Computed values

With DFT (r2SCAN), we obtain for Cu2Al5 (C2/c) a states at the Fermi level per eV per atom of its element (Cu 3d) of 0.061 and a states at the Fermi level per eV per atom of its element (Al 3p) of 0.18.

With r2SCAN+rVV10, we obtain for Cs2ZnBr4 (Pnma) a volume of 36.8 Å³/atom. In experiments on it, the volume is 38.24 Å³/atom (diffraction).

Calculations on PrAgSn (P63mc) with DFT (r2SCAN) yield a nearest neighbours (Ag–Sn) of 2.84 Å and a nearest neighbours (Pr–Ag) of 3.17 Å.

Calculations on MgCoGe2O6 (P-1) with r2SCAN+U yield an elastic constant (C44) of 63.0 GPa, an elastic constant (C55) of 66.2 GPa, an elastic constant (C66) of 65.8 GPa, an elastic constant (C14) of -4.4 GPa, an elastic constant (C15) of -10.4 GPa and an elastic constant (C16) of -12.7 GPa.

With DFT (r2SCAN), we obtain for Ca3SbO6 (C2/m) a volume of 13.7 Å³/atom.

Calculations on NbW3 (Immm) (at 2 GPa) with HISS yield a density of states within about 0.2 eV of the Fermi level of 0.291 states/eV per atom and a mean Fermi velocity of 8.979 10⁵ m/s.

With r2SCAN+rVV10, we obtain for I-43d Y2C3(110) on C2/m BiSe2(100) a shortest distance across of 2.79 Å.

Calculations on Sr2Ru2CP2 (C2/m) with DFT (r2SCAN) yield a quadrupole coupling size (Ru) of 20.8 MHz, a highest NQR line (Ru) of 5.63 MHz, a field gradient Vzz (C) of -3.31 ×10²¹ V/m², a field gradient's asymmetry (C) of 0.30, a field gradient Vzz (P) of -2.44 ×10²¹ V/m² and a field gradient's asymmetry (P) of 0.95.

Calculations on SrCa2Sb2 (P-3m1) (T = 600 K) with r2SCAN+rVV10 yield a frequency below which heat is carried in 100 nm grains (50%) of 53 cm-1 and a frequency below which heat is carried in 100 nm grains (90%) of 87 cm-1.

Calculations on K3UV2Se6 (C2/m) with r2SCAN+rVV10 yield an electron density of states mass of 8.9 m_e, an effective density of conduction states at 300 K of 6.7e+20 per cm³, a distance to the next conduction band of its spin of 0.00 eV, a distance to the conduction bottom of the other spin of 0.75 eV, a hole mass of 4.5 m_e and a hole density of states mass of 5.5 m_e.

Calculations on non-crystalline Si–As–Te (19 at.% Si, 33 at.% As and 48 at.% Te) with a learned potential yield a density of 4.659 g/cm³, a number density of 30.728 atoms/nm³ and a mean coordination of 2.749.

Calculations on LaRh2Zn4 (P42/mnm) with DFT (r2SCAN) yield a plasma frequency of 4.69 eV, a rms Fermi velocity of 6.45 ×10⁵ m/s, a resistivity times mean free path of 15.1 ×10⁻¹⁶ Ω m², a lowest plasma frequency of 4.22 eV, a highest plasma frequency of 5.52 eV and a resistivity times mean free path along best axis of 11.2 ×10⁻¹⁶ Ω m².

Calculations on Ti6InSb2 (P-62m) with DFT (r2SCAN) yield a reflectance (450 nm) of 52 %, a reflectance (550 nm) of 48 %, a reflectance (633 nm) of 50 % and a reflectance (650 nm) of 52 %.

With DFT (r2SCAN), we obtain for MgCr3VS8 (R3m) an energy above hull of 42 meV/atom, a cohesive energy of 4.19 eV/atom and a density of 3.31 g/cm³.

With DFT (r2SCAN), we obtain for UNpGa (P-1) a sizes of spin moments (with spin-orbit coupling, Np) of 2.00 μB.

Calculations on a Nb substitutional on Sc (site 1 of 2) in Sc4InSnC2 (P-6m2) (1 in every 16 substituted) with MACE-MPA-0 (machine-learned potential) yield a substitution energy of 0.03 eV.